Rb2AgPtI6 (rubidium silver platinum iodide) (#14), spin polarisation off; r²SCAN+rVV10; formation energy -0.79 eV/atom
anti-K2NiF4-type Ca4Bi2O; DFT-r2SCAN; shear modulus 34 GPa; Young's modulus 83 GPa
TiPdSi (titanium palladium silicide) (#216); GW (G0W0@PBEsol); calculated smallest direct gap 2.006 eV
fcc Ag, (001) in-plane biaxial strain of +0.75%; DFT-r2SCAN; volume 17.4 Å³/atom; vs lab value: unstrained Ag (Fm-3m): volume = 17.05 Å³/atom (293 K, diffraction)
KNaO2 (potassium sodium oxide) (#98); DFT-r2SCAN; net magnetic moment 0.00 μB/atom
NaLiMg2As2 (sodium lithium magnesium arsenide) (#115); DD-r²SCANH with spin-orbit coupling; excess of the least direct gap over the band gap by DD-r2SCANH 0.00 eV
NaFe3H6 (C2/m); DFT-r2SCAN; volume 9.4 Å³/atom
SrCa2BN3 (#123); DFT-r2SCAN; formation energy -1.17 eV/atom
BPS4 (#82); MACE-MPA-0 (machine-learned potential); bulk modulus 35 GPa
RuIr2Be (P4/mmm); DFT-r2SCAN; volume 12.3 Å³/atom
rutile MnO2; DFT-r2SCAN; bulk modulus 256 GPa; vs lab value: bulk modulus = 260 GPa (pyrolusite, isothermal)
luzonite AlGa3As4; PET-OMAD-S (machine-learned potential); bulk modulus 64 GPa
LiFeF4 (lithium iron fluoride) (#60); r²SCAN+U; largest atomic moment 4.03 μB; magnetisation 0.00 T; lead of parallel spins over the best other order -52 meV per magnetic atom
CoF2 (cobalt fluoride) (#136), double counting: following, kelvin: 1200; PBEsol+DMFT at 1200 K, paramagnetic; paramagnet's gap by DMFT 5.5 eV; paramagnet's largest lasting local moment along one axis by DMFT 2.9 μB; largest instantaneous local moment along one axis by DMFT 2.95 μB
LuAgPb intermetallic (#216); PBEsol with the coupling to phonons; Sommerfeld coefficient γ 1.20 mJ/(mol K²)
guanajuatite (Bi2Se3), nanosheet, 1-layer; rVV10; cleavage energy 0.51 J/m2
PdIn2Se4 (C2/m); r²SCAN+rVV10; net magnetic moment 0.00 μB/atom
Ga4NAs3 (#215); vdW-DF2; density of states within about 0.2 eV of the Fermi level 0.184 states/eV per atom
CsAuSe (Cmcm); GW (G0W0@PBE); calculated band gap 2.74 eV
NdOBr (P4/nmm); DFT-r2SCAN; electronic permittivity 4.29
wolframite-type MnMoO4 (P2/c), pH: 7; a Pourbaix diagram (r²SCAN+U, with tabulated energies of ions and oxides); driving force to decompose in water at pH 7 and 1.23 V 0.15 eV per atom; share of its atoms other than O and H that dissolve or leave as gas at pH 7 and 1.23 V 50 %; volume of the solids with oxygen that it turns into at pH 7 and 1.23 V, over its own 0.4
FeIr7 intermetallic (#123); DFT-r2SCAN; largest atomic moment 3.04 μB; magnetisation 0.00 T; size of the spin polarisation at Fermi level 0.0 %; lead of parallel spins over the best other order -111 meV per magnetic atom
LiLa2Cu2 intermetallic (#127); DFT-PBEsol; formation energy -0.07 eV/atom
AuAg2In intermetallic (#156); DFT-PBEsol; bulk modulus 105 GPa
CdHgS2 (P-4m2); DFT-PBEsol; bulk modulus 61 GPa
CaSn(BO3)2 (#176); DFT-r2SCAN; density 4.12 g/cm³; cohesive energy 6.09 eV/atom; vs lab value: CaSn(BO3)2 (nordenskiöldine, dolomite type, R-3): density = 4.22 g/cm³ (calculated from X-ray cell)
K2NiPdF6 (potassium nickel palladium fluoride) (#31); r²SCAN+U; density 4.20 g/cm³; energy above competing phases 9 meV/atom
YCuPdO4 (yttrium copper palladium oxide) (#15); DFT-PBE; volume 11.7 Å³/atom
cuprite Cu2O; DFT-PBEsol (remark: without LO-TO splitting); highest zone-center phonon frequency 654 cm-1; vs lab value: highest zone-centre phonon = 79 meV (Γ4- (Γ15-) mode)
Pd2CuIn (P3m1); DFT-PBEsol; lowest optical phonon at the zone centre (negative if imaginary) 69.77 cm⁻¹; resistivity from phonons at 300 K (in the basal plane) 9.410 μΩ cm; resistivity from phonons at 300 K (along c) 14.56 μΩ cm; electron-phonon coupling constant λ 0.276; electrons' mean free path at 300 K 11.19 nm
Ga4Sb3Bi (#115); PET-OMAD-S (machine-learned potential); formation energy -0.08 eV/atom
Sn(NH2)Br (Immm); optB86b-vdW; formation energy -0.42 eV/atom